{"compound": "Y-Ag-Ga compound Y2AgGa3", "space_group": "P63/mmc", "method": "DFT (r2SCAN)", "energy of formation [eV/atom]": -0.7}
{"compound": "CoGeRuO6", "space_group": "P-31c", "method": "r²SCAN+U", "mean on site force constant (Co) [N/m]": 138, "mean on site force constant (Ge) [N/m]": 336, "mean on site force constant (Ru) [N/m]": 562, "mean on site force constant (O) [N/m]": 224}
{"compound": "bismuth chromium tungsten oxide (BiCrWO6)", "space_group": "P42nm", "method": "r²SCAN+U", "rms displacement at 298 K (Bi, c) [Å]": 0.067, "rms displacement at 298 K (Bi, perpendicular to c) [Å]": 0.086, "rms displacement at 298 K (Cr, c) [Å]": 0.057, "rms displacement at 298 K (Cr, perpendicular to c) [Å]": 0.064, "rms displacement at 298 K (W, c) [Å]": 0.053, "rms displacement at 298 K (W, perpendicular to c) [Å]": 0.059}
{"compound": "Er-Tl compound ErTl3", "space_group": "Pm-3m", "method": "DFT (r2SCAN)", "elastic constant (C11) [GPa]": 71.3, "elastic constant (C12) [GPa]": 48.1, "elastic constant (C44) [GPa]": 20.6}
{"compound": "RbIBr", "space_group": "I4/mmm", "method": "r²SCAN+rVV10", "mean Bader charge (Rb) [e]": 0.84, "mean Bader charge (I) [e]": -0.15, "mean Bader charge (Br) [e]": -0.70}
{"compound": "La2Co3", "space_group": "P-3m1", "method": "r²SCAN+rVV10", "site moments (La) [μB]": 0.11}
{"compound": "barium lanthanum titanium oxide (Ba13La2Ti16O48)", "space_group": "R3m", "method": "DFT (r2SCAN)", "density [g/cm³]": 5.86, "energy above competing phases [meV/atom]": 16, "cohesive energy [eV/atom]": 6.53}
{"compound": "W3S8O", "space_group": "Cmmm", "system": "external pressure of 4 GPa", "method": "hybrid DFT (HSE06)", "density of states within about 0.4 eV of the Fermi level [states/eV per atom]": 0.346}
{"compound": "SnGe2F8", "space_group": "C2/m", "system": "n-type carriers", "method": "r²SCAN + spin-orbit coupling", "Seebeck coefficient at 600 K (doping 1e+18 per cm³) [μV/K]": -707, "Seebeck coefficient at 600 K (doping 1e+19 per cm³) [μV/K]": -509, "Seebeck coefficient at 600 K (doping 1e+20 per cm³) [μV/K]": -311, "Seebeck coefficient at 600 K (doping 1e+21 per cm³) [μV/K]": -119}
{"compound": "Co2O3", "space_group": "R-3c", "method": "r²SCAN+U", "shear modulus [GPa]": 172, "Young's modulus [GPa]": 428}
{"compound": "cinnabar cadmium telluride", "space_group": "P3121", "system": "+2.4% isotropic strain within the (10-10) plane", "method": "PET-MAD-S 1.6 (machine-learned potential)", "remark": "without LO-TO splitting", "top optical phonon [cm-1]": 147, "experimental value": "unstrained CdTe (F-43m): highest zone-centre phonon 141 cm⁻¹ (Raman scattering)"}
{"compound": "Ba2Ti6O11N2", "space_group": "Cm", "method": "DFT (r2SCAN)", "shear modulus [GPa]": 73.3, "Young's modulus [GPa]": 188, "Poisson ratio": 0.28, "density [g/cm³]": 4.73, "hydrostatic bulk modulus [GPa]": 139, "universal anisotropy index": 0.58}
{"compound": "antiperovskite La3InO", "space_group": "Pm-3m", "method": "sX-LDA", "volume [Å³/atom]": 25}
{"compound": "(111) bixbyite lanthanum oxide surface", "system": "3 O termination above 3 O and 3 O", "method": "DFT (r2SCAN)", "filled surface states above valence top [eV]": 0.34, "empty surface states below conduction bottom [eV]": 0.30, "tensile surface stress averaged over directions [N/m]": 0.4}
{"compound": "InGaAsP", "space_group": "P-4m2", "system": "+1.5% uniaxial strain along [001], other dimensions held", "method": "hybrid DFT (HSE06)", "theoretical band gap [eV]": 1.0}
{"compound": "Zn-Ga-Al compound Zn7Ga12Al", "space_group": "R-3", "method": "DFT (r2SCAN)", "plasma frequency [eV]": 6.04, "rms Fermi velocity [×10⁵ m/s]": 8.44, "resistivity times mean free path [×10⁻¹⁶ Ω m²]": 12.2, "lowest plasma frequency [eV]": 5.92, "highest plasma frequency [eV]": 6.11, "resistivity times mean free path along best axis [×10⁻¹⁶ Ω m²]": 11.9}
{"compound": "Pb2NbSnO6", "space_group": "P4/mmm", "method": "DFT (r2SCAN)", "remark": "doubtful: two programs disagree under PBEsol", "lattice constant c [Å]": 8.167}
{"compound": "lithium iron arsenide (LiFeAs)", "space_group": "P4/nmm", "method": "DFT (r2SCAN)", "energy of formation [eV/atom]": -0.5}
{"compound": "CsCd2BO3BrCl", "space_group": "R3", "method": "hybrid DFT (HSE06)", "lowest optical phonon at the zone centre (negative if imaginary) [cm⁻¹]": 25.00}
{"compound": "calcium manganese nitride (Ca6MnN5)", "space_group": "P63/mcm", "method": "DFT (r2SCAN)", "vibrational free energy (50 K) [meV/atom]": 55, "vibrational free energy (100 K) [meV/atom]": 53, "vibrational free energy (200 K) [meV/atom]": 43, "vibrational free energy (298 K) [meV/atom]": 24, "vibrational free energy (600 K) [meV/atom]": -72, "vibrational free energy (1000 K) [meV/atom]": -257}
{"compound": "yttrium manganese iron oxide (YMnFeO4)", "space_group": "P2/m", "method": "hybrid DFT (HSE06)", "theoretical least direct gap [eV]": 1.40}
{"compound": "Ba-Ca-Ag compound BaCaAg", "space_group": "I4mm", "method": "DFT (r2SCAN)", "cohesive energy [eV/atom]": 2.49, "density [g/cm³]": 4.30}
{"compound": "AgCuMgSiTe4", "space_group": "I-4", "system": "lattice parameters set to AgCuCdSiTe4 values", "method": "hybrid DFT (HSE06)", "theoretical band gap [eV]": 1.5}
{"compound": "aluminum nitride (AlN)", "method": "DFT (r2SCAN)", "electron mass (in the ab plane) [m_e]": 0.32, "electron mass (along c) [m_e]": 0.31}